First-principles data

We ran r²SCAN+SOC on electrons in Na2La2Ti3O10 [I4/mmm, no. 139] and found that its thermopower S with 1e+18 carriers/cm³ at 300 K is -471 μV/K, its thermopower S with 1e+19 carriers/cm³ at 300 K is -273 μV/K and its thermopower S with 1e+20 carriers/cm³ at 300 K is -85 μV/K. When holes in TlHgCl3 [Pnma] is calculated with r²SCAN+SOC, the maximum PF/τ at 300 K is 8.6 ×10¹⁰ W/(m K² s), the maximum PF/τ at 600 K is 17 ×10¹⁰ W/(m K² s) and the maximum PF/τ at 900 K is 20 ×10¹⁰ W/(m K² s). We ran HSE06+SOC on electrons in thenardite-type Cd2SiO4 and found that its maximum PF/τ at 300 K is 2.4 ×10¹⁰ W/(m K² s), its maximum PF/τ at 600 K is 6.6 ×10¹⁰ W/(m K² s) and its maximum PF/τ at 900 K is 12 ×10¹⁰ W/(m K² s). We ran r²SCAN on Ba4Bi2O [I4mm, no. 107] and found that its ΔHf is -1.71 eV atom⁻¹. We ran PET-MAD-S 1.6+D3(BJ) (machine-learned potential) on Fr2TiH6 [P-3m1, no. 164] and found that its C44 is 12.01 GPa, its Voigt-Reuss-Hill Poisson ratio ν_VRH is 0.279, its polycrystalline longitudinal sound velocity is 2.461 km/s, its isotropic aggregate VS is 1.361 km/s and its Debye temperature from elastic constants is 169.2 K. When CuZnW2O8 [P1, no. 1] is calculated with r²SCAN, the K/G is 2.36, the longitudinal acoustic velocity is 4.99 km/s, the shear wave velocity is 2.60 km/s, the average sound velocity is 2.90 km/s, the Debye temperature is 388 K and the minimum lattice thermal conductivity is 1.1 W m-1 K-1. When Cmcm HfSi2(010) on C2/m Ni3Sn4(100) is calculated with r²SCAN+rVV10, the W_sep is 2.96 J m⁻², the minimum atom–atom distance between film and substrate is 2.18 Å and the ΔΦ (film relative to the substrate) is 0.00 eV. When the Zr5Te6(11-20)/Nb2Se3(10-1) interface is calculated with r²SCAN+rVV10, the W_sep is 1.11 J m⁻², the minimum atom–atom distance between film and substrate is 2.71 Å and the ΔΦ (film relative to the substrate) is -1.18 eV. We ran optB86b-vdW on PbS [P21/m, no. 11] (at p = 3 GPa) and found that its calculated minimum direct band gap is 0.475 eV. In experiments on PbS (rocksalt, Fm-3m) at ambient pressure, the smallest direct gap is 0.41 eV (300 K, direct). When InGaAl2Sb4 [P-4m2, no. 115] is calculated with WC (remark: doubtful: it includes the strain energy of another functional's geometry), the ΔHf is -0.11 eV atom⁻¹. We ran GGA-PBEsol on perovskite KZnF3 and found that its ΔHf is -2.56 eV atom⁻¹. We ran r²SCAN on Al6(BO3)5F3 [P63/m] and found that its atomic volume is 8.9 Å³ per atom. In the lab, Al6(BO3)5F3 (P63/m) shows a volume of 8.94 Å³/atom (diffraction). We ran r²SCAN on MgSc2Nb3N6 [C2/m, no. 12] and found that its width of the energy range where the principal components of Re ε differ in sign is 0.62 eV and its average imaginary part of the interband relative permittivity (800–2500 nm) is 23. We ran GGA-PBEsol on the (100) surface of Mn2CrGeN [I4/mcm] (10.3 Å film) (remark: doubtful) and found that its net magnetization is 0.81 μB per atom. When LiBi3O4I2 [Amm2, no. 38] is calculated with r²SCAN, the dNN(Li–O) is 2.10 Å, the dNN(Bi–O) is 2.25 Å and the dNN(Bi–I) is 3.51 Å. When KH2SI [Pmma, no. 51] is calculated with r²SCAN+rVV10, the electron effective mass is 0.44 mₑ.